Formula, Symmetry, Case, Theory, Remark, Result, experimental value
triclinic CaAuF5, No. 2, -, HSE, -, computed smallest direct gap 4.619 eV, -
CuUI6, C2, -, r²SCAN+U+rVV10, -, nearest neighbours (Cu–I) 2.62 Å; nearest neighbours (U–I) 2.89 Å, -
trigonal NaSrRhF6, No. 149, +2.4% isotropic strain within the (0001) plane, r²SCAN, doubtful, mean electron effective mass 5.04 electron masses, -
tetragonal CuBe7Al, No. 109, -, r²SCAN, -, shear modulus 125 GPa; Young's modulus 284 GPa, -
orthorhombic KRhCd3(121) surface, No. 74, -, r²SCAN, perhaps lowered by a distortion, surface energy 0.64 J/m², -
P-3m1 TiTe2(0001)/R-3m CaCN2(01-12) Schottky contact, -, -, r²SCAN+rVV10 with HSE06 band edges, this method failed a lab check: a barrier's change between two metals on one substrate, electron barrier 4.03 eV; hole barrier 0.825 eV, -
orthorhombic Cr2Rh3Zn, No. 47, -, r²SCAN, -, "electrons per atom (filled shells, Cr 3d) 4.9; band centre from the Fermi level (filled shells, Cr 3d) -2.03 eV; electrons per atom (filled shells, Rh 4d) 8.4; band centre from the Fermi level (filled shells, Rh 4d) -2.70 eV; electrons per atom (filled shells, Zn 3d) 10; band centre from the Fermi level (filled shells, Zn 3d) -7.21 eV", -
spinel-type HgAl2Se4, -, p-type carriers, HSE06+SOC, -, highest power factor over relaxation time (300 K) 24 ×10¹⁰ W/(m K² s); highest power factor over relaxation time (600 K) 49 ×10¹⁰ W/(m K² s); highest power factor over relaxation time (900 K) 63 ×10¹⁰ W/(m K² s), -
hexagonal ScFe3Ge2, No. 194, -, r²SCAN, -, plasma frequency 4.05 eV; rms Fermi velocity 3.93 ×10⁵ m/s; resistivity times mean free path 13.5 ×10⁻¹⁶ Ω m²; lowest plasma frequency 3.80 eV; highest plasma frequency 4.17 eV; resistivity times mean free path along best axis 13.5 ×10⁻¹⁶ Ω m², -
SrAu3Sn2, C2/m, "(100) surface, 8.3 Å film", DFT-LDA, -, work function 3.96 eV, -
monoclinic Ca2BiPtO6, No. 14, -, r²SCAN, -, mean Bader charge (Ca) 1.61 e; mean Bader charge (Bi) 2.12 e; mean Bader charge (Pt) 1.63 e; mean Bader charge (O) -1.16 e, -
LaZnB5O10, P21/c, "(001) surface, ending in BO (out of BO2) over O (out of BO2) and B, from the bulk band edges", r²SCAN, -, surface electron affinity 1.91 eV, -
YAG (Y3Al5O12), No. 230, "point defect Mg_{Al}, at (0, 0, 0), Wyckoff 16a", r²SCAN with HSE06 band edges, -, zero phonon line (electron capture at charge 0) 5.09 eV; relaxation energy (electron capture at charge 0) 1.16 eV; mean phonon energy (electron capture at charge 0) 63 meV; lower bound on the Huang Rhys factor (electron capture at charge 0) 18.4; classical barrier to nonradiative capture (electron capture at charge 0) 3.33 eV; emission peak if radiative (electron capture at charge 0) 3.93 eV, -
orthorhombic Hf4Nb2O13, No. 46, -, "MPB, on r²SCAN with the gap of HSE06", -, shortest wavelength at which a waveguide's dispersion is anomalous 568 nm, -
Pt7Ge2Sb, I4/mmm, -, r²SCAN, -, field gradient Vzz (Ge) -1.04 ×10²¹ V/m²; field gradient's asymmetry (Ge) 0.00; quadrupole coupling size (Ge) 4.93 MHz; highest NQR line (Ge) 0.822 MHz; field gradient Vzz (Sb) 5.77 ×10²¹ V/m²; field gradient's asymmetry (Sb) 0.00, -
triclinic ZnNiIn4Al4F30(1-10) surface, No. 2, -, r²SCAN+rVV10, a learned potential puts a cut that couldn't be used 0.16 J/m² lower, surface semilocal ionisation energy 10.41 eV; surface semilocal electron affinity 8.54 eV, -
beta-SiC, -, -1% isotropic strain within the (111) plane, GGA-PBEsol, without LO-TO splitting, highest zone-center phonon frequency 810 cm⁻¹, "unstrained SiC (3C (zinc blende), F-43m): highest zone-centre phonon 797.5 cm⁻¹ (292 K, FTIR reflectance)"
TaSn4S7Se3, P3m1, "In substituting for Sn (site 3 of 4), 1 in 12", r²SCAN+SOC, -, density of states within about 0.4 eV of the Fermi level 0.212 states/eV per atom, -
cubic CaPb3Se3S, No. 221, -, r²SCAN+rVV10, without spin-orbit coupling, computed band gap 0.52 eV, -
hexagonal Ir2Ge3, No. 194, -, r²SCAN, -, density 11.93 g/cm³; energy above competing phases 78 meV/atom; cohesive energy 5.42 eV/atom; states at Fermi level 0.29 per eV per atom, -
triclinic C14H10N4, No. 2, -, rVV10, -, formation energy 0.02 eV per atom, -
Fe3Ge, Pm-3m, -, revTPSS, -, largest atomic moment 2.20 μB; magnetisation 1.62 T; size of the spin polarisation at Fermi level 50 %; lead of parallel spins over the best other order 121 meV per magnetic atom, "ordered moment 2.2 μB (for Fe, magnetization and Mossbauer spectroscopy), saturation moment per atom 1.65 μB (cubic)"
monoclinic MgZn2Se3, No. 9, "point defect Zn_{Se}, at (0.37, 0.24, 0.63), Wyckoff 4a", r²SCAN with HSE06 band edges, further charges may be stable, zero phonon line (hole capture at charge +1) 1.47 eV; relaxation energy (hole capture at charge +1) 0.65 eV; mean phonon energy (hole capture at charge +1) 18 meV; lower bound on the Huang Rhys factor (hole capture at charge +1) 36.0; classical barrier to nonradiative capture (hole capture at charge +1) 0.26 eV; emission peak if radiative (hole capture at charge +1) 0.82 eV, -
cubic Ni2ZrSn, No. 225, -, r²SCAN, -, resistivity at 300 K 56.0 μΩ cm, -
monoclinic Mg(BF4)2, No. 15, -, r²SCAN+rVV10, -, electron density of states mass 0.66 m_e; effective density of conduction states at 300 K 1.3e+19 per cm³; distance to the next conduction band 2.55 eV; hole mass 33 m_e; hole density of states mass 36 m_e; effective density of valence states at 300 K 5.4e+21 per cm³, -
orthorhombic La6Zn2Al, No. 71, -, r²SCAN, -, permittivity at 633 nm (ε1) -12; permittivity at 633 nm (ε2) 22, -
orthorhombic Fe3Ga2Ge4, No. 63, -, DFT-LDA, doubtful: the result may owe much to the strain of another method's geometry, largest spin moment on one atom 0.527 μB, -
monoclinic Pd8Ag2Bi, No. 12, -, r²SCAN, -, reflectance (450 nm) 57 %; reflectance (550 nm) 60 %; reflectance (633 nm) 63 %; reflectance (650 nm) 63 %, -
orthorhombic EuThF6, No. 67, -, r²SCAN, -, other spins edge below the valence band top 6.40 eV; other spins edge above the conduction band bottom 0.00 eV, -
trigonal Rb2KRhCl6, No. 164, -, HSE, -, computed widest gap near the Fermi level 3.637 eV; computed gap between filled and empty levels 3.637 eV, -
monoclinic TlZnGaCl4, No. 11, -, r²SCAN+rVV10, -, energy above hull 65 meV/atom; cohesive energy 2.95 eV/atom; density 4.29 g/cm³; formation energy with spin-orbit coupling -1.160 eV/atom, -
monoclinic AcWO4, No. 15, -, HSE, -, sizes of the largest moments within atomic spheres (W) 0.37 μB, -